Calculated properties

| formula | symmetry | case | theory | remark | result | lab value |
|---|---|---|---|---|---|---|
| C28H20N2O4 | P-1 | - | r²SCAN+rVV10 | - | E above hull 243 meV per atom; cohesive energy 5.34 eV/atom; ρ 1.41 g/cm³ | - |
| ZnGaAsS | R3m | O_As | r²SCAN with HSE06 band edges | - | trap level Et − Ev (+/−) 1.36 eV; trap depth Ec − Et (+/−) 0.56 eV | - |
| CdCuOS | P4/nmm | (100) biaxial strain, ε = -1.5% | r²SCAN | without LO-TO splitting | highest phonon wavenumber at q = 0 (without LO–TO splitting) 611 1/cm | - |
| Sc4RhGe8 (scandium rhodium germanide) | Pmm2 | - | r²SCAN | - | unscreened free-carrier plasma energy ħω_p 3.82 eV; minimum unscreened ħω_p over polarizations 2.15 eV; ħω of the lowest plasmon 16.57 eV; solar absorptance of an opaque sample 39 %; luminous transmittance of a 10 nm thick film 22 %; hyperbolic bandwidth 0.00 eV | - |
| Heusler TiCu2Al | - | - | r²SCAN-L | - | V/N 13 Å3/atom | volume 13.66 Å³/atom (diffraction) |
| CoGaO3 (cobalt gallium oxide) | R-3 | - | r²SCAN+U | - | in-plane electron effective mass m*ab 2.5 m₀; c-axis electron effective mass 1.5 m₀ | - |
| YSbSe | P4/nmm | - | r²SCAN | - | ρ 6.30 g/cm³; formation energy with respect to competing phases 8 meV per atom; cohesive energy 4.59 eV/atom; density of states at the Fermi level 0.07 per eV per atom | - |
| La12Mn3Al4Se28 (lanthanum manganese aluminum selenide) | P1 | - | r²SCAN+rVV10 | - | DOS effective mass md* of the conduction band 3.9 m₀; electron effective density of states (Nc) at room temperature 1.9e+20 cm^-3; energy offset of the next same-spin conduction band 0.02 eV; energy separation to the opposite-spin conduction band minimum 1.34 eV; hole effective mass 3.4 m₀; mdh* 2.6 m₀ | - |
| C6H6KLiO7 | P-1 | - | r²SCAN+rVV10 | - | bulk modulus 30 GPa | - |
| Mg2Sn2AsP3 | C2 | - | r²SCAN+rVV10 and r²SCAN | signs depend on the cell's orientation | piezoelectric stress coefficient e34 0.09 C/m2; piezoelectric stress coefficient e36 0.07 C/m2 | - |
| P-3m1 Ag2BaS2 (10-11)/P-3m1 Mg3Sb2 (10-11) interface | - | - | r²SCAN+rVV10 | - | work per unit area to separate the interface into two free surfaces 0.944 J/m²; minimum atom–atom distance between film and substrate 2.50 Å; interfacial dipole -0.640 eV | - |
| La2MgSnC (lanthanum magnesium tin carbide) | P4/mmm | - | HSE | - | calculated VBM–CBM gap 0.0 eV | - |